DFT results

| Compound | Space group | Case | Theory | Remark | Result | expt. |
|---|---|---|---|---|---|---|
| Ba2Li2O40P12Pb7 | P-1, triclinic | - | r2SCAN | - | mean atomic volume 13.9 Å3/atom | volume = 13.95 Å³/atom (296 K, diffraction) |
| monoclinic NbTe2 | - | - | r2SCAN+rVV10 | - | calculated density 7.23 g/cc; energy above the convex hull of competing phases -52 meV atom⁻¹; cohesive energy 4.47 eV per atom; total density of states (TDOS) at E_F 0.37 per eV per atom | density = 7.6 g/cm³ |
| CuGaI2Br2 | C2 | - | r2SCAN+rVV10 | - | calculated E_g 2.05 eV | - |
| Sn3Se | Pmm2 | - | r2SCAN+rVV10 | - | imaginary dielectric function ε_2 (interband only) at 3 eV 15; imaginary dielectric function ε_2 (interband only) at 5 eV 3.9 | - |
| CoNi3Pd | Imm2, orthorhombic | uniaxially strained by -1.2% along [001] | r2SCAN | - | electronic density of states near the Fermi level (within about 0.2 eV) 1.021 states/eV per atom; spin polarization around the Fermi energy -72.98 %; maximum spin magnetic moment on a single atom 2.021 μ_B | - |
| rhombohedral Bi2Te3 | - | - | RPBE | it relaxed far from the starting structure | mean atomic volume 45.6 Å3/atom | volume = 33.87 Å³/atom (diffraction) |
| Ag2CsKO4 | C2, monoclinic | - | MACE-MPA-0 (machine-learned potential) | - | isotropic aggregate V_S 1.546 km s⁻¹; elastic Debye temperature θ_D 178.1 K | - |
| CaPdSn6 | Amm2, orthorhombic | - | r2SCAN | - | D(E_F) with spin-orbit interaction 0.42 per eV per atom | - |
| CsO7P2Rb3 | C2/m, monoclinic | - | r2SCAN | - | hull distance 13 meV atom⁻¹; cohesive energy 4.67 eV per atom; calculated density 3.93 g/cc | - |
| NiSb2 | Fm-3m, cubic | - | SevenNet-l3i5 (machine-learned potential) | - | elastic constant C11 116.6 GPa; elastic constant C12 60.21 GPa; elastic constant C44 -12.27 GPa | - |
| PtFe5 | C2/m | spins ferromagnetic | r2SCAN | - | mean atomic volume 12.5 Å3/atom | - |
| SnHfO3 | R3m | -3% biaxial strain in the (0001) plane | PET-OMAD-S (machine-learned potential) | - | energy relative to the unstrained structure 23.48 meV atom⁻¹; ⟨σ_∥⟩ (tension positive) -8.928 GPa | - |
| AlCa4Ga2 | R-3m, rhombohedral | (10-11) surface, 8.7-Å-thick slab | MS0 | doubtful: it includes the strain energy of another functional's geometry | E_surf 0.80 J m⁻² | - |
| In3B2AsSb4 | R3m | - | PET-MAD-S 1.6 (machine-learned potential) | - | elastic constant C44 24.44 GPa; ν_H 0.284; Vickers hardness predicted by an empirical model 4.124 GPa; longitudinal wave velocity of the polycrystalline aggregate 3.935 km s⁻¹; isotropic aggregate V_S 2.163 km s⁻¹; elastic Debye temperature θ_D 241.1 K | - |
| BaMgBiF | P4/nmm | -1% biaxial strain in the (001) plane | PBEsol | - | lowest ω_opt(Γ) (< 0 if imaginary) 60.24 1/cm | - |
| hexagonal H3O3Y | - | - | r2SCAN | - | shortest O–H bond length 0.96 angstrom; shortest Y–O bond length 2.41 angstrom | - |
| Mo3O12Y2 | Pba2, orthorhombic | F dopant on an O site (F_O), on the 4c site with fractional coordinates (0.18, 0.37, 0.64) | r2SCAN with HSE06 band edges | - | ZPL (h⁺ capture at q = 0) 4.16 eV; reorganization energy for hole capture by the q = 0 defect 1.13 eV; average phonon energy ⟨ħω⟩ for hole trapping at a defect of charge 0 85 meV; lower bound on the HR factor for hole capture at charge 0 13.3; classical hole capture barrier (q = 0) 2.04 eV; PL band maximum ħω_max for radiative capture of a VBM hole in charge state 0 3.03 eV | - |
| LaRh5Si2 | Immm | - | r2SCAN | - | bulk modulus B 179 GPa | - |
| F6PbSnTl2 | P1, triclinic | - | r2SCAN shifted to the HSE06 gap | - | refractive index for 589 nm light polarised at an angle of 56° to the a-axis 1.89; 589 nm refractive index for polarization 57° off the c-axis 1.93; n (λ = 589 nm, E at 31° to b) 1.96 | - |
| InGaZnO4 | P2/m | Hf on In's site next to W on In's site, an ordered alloy | HSE06 | - | pairing energy for n-type limit, E_F = E_c (> 0 is attractive) -0.15 eV; pairing energy for neutral pair from neutral constituents (> 0 is attractive) -0.15 eV | - |
| amorphous silicon gallium oxide (Si0.61Ga0.39O1.805) | - | - | r2SCAN+rVV10 | a learned potential made the glass; the cells have voids | minimum thermal conductivity κ_min at room temperature from the Cahill model 0.92 W/m·K; high-temperature limit of the Cahill-Pohl minimum thermal conductivity 1.0 W/m·K; longitudinal sound velocity v_l 5.04 km s⁻¹; transverse speed of sound 2.95 km s⁻¹ | - |
| amorphous Ge13Se57S30 | - | - | r2SCAN+rVV10 | a learned potential made the glass; this method failed its lab check; its conductivities tend to be low | Allen–Feldman κ at 100 K 0.115 W/m·K; Allen–Feldman κ at 150 K 0.121 W/m·K; Allen–Feldman κ at 200 K 0.124 W/m·K; Allen–Feldman κ at 250 K 0.125 W/m·K; Allen–Feldman κ at 400 K 0.127 W/m·K; Allen–Feldman κ at 500 K 0.127 W/m·K | - |
| IrScTi | P-62m, hexagonal | - | r2SCAN | - | reflectance (λ = 450 nm) 48 %; reflectance (λ = 550 nm) 45 %; reflectance (λ = 633 nm) 46 %; reflectance (λ = 650 nm) 46 % | - |
| PSc2Te2 | R-3m, rhombohedral | freestanding sheet, number of layers: 1 | rVV10 | - | cleavage energy 0.45 J m⁻² | - |
| interface between Ta3Ba and ZrO2 | - | - | r2SCAN with HSE06 band edges | a learned potential made the glass; doubtful | Schottky barrier height for holes 4.32 eV | - |
| Ga2La | P6/mmm, hexagonal | - | r2SCAN | - | La 5d electron count per atom (filled states) 2.0; lanthanum 5d band centre (filled states only, Fermi level at zero) -1.73 eV; La 4f electron count per atom (filled states) 0.1; lanthanum 4f band centre (filled states only, Fermi level at zero) -1.46 eV; Ga 4s electron count per atom (filled states) 1.0; gallium 4s band centre (filled states only, Fermi level at zero) -6.66 eV | - |
| Y3Pt2 | P4/mbm | - | r2SCAN | - | real part ε_1 of the complex permittivity for 633 nm light -5.7; imaginary part of the dielectric function at 633 nm 15 | - |
| CuF6NiRh | P4_2nm, tetragonal | - | PBEsol+U | - | largest ω_LO among the polar modes 549 1/cm | - |
| B4Mn3 | Immm, orthorhombic | - | HSEsol | - | local spin moment on Mn 2.90 μ_B | ordered moment = 0.44 μB (powder, for Mn, Mn at 4(g) site, neutron diffraction) |
| AgBiF4 | I4_1md, tetragonal | - | r2SCAN | - | lattice parameter a 7.660 angstrom; cell length c 7.487 angstrom | - |
| ScTi3 | P63/mmc | - | r2SCAN | - | magnitude of the Ti quadrupole coupling constant 14.2 MHz; highest-frequency Ti NQR line 3.01 MHz | - |
| Li6O6OsRb | R-3m, rhombohedral | - | r2SCAN | - | mean atomic volume 10.0 Å3/atom | - |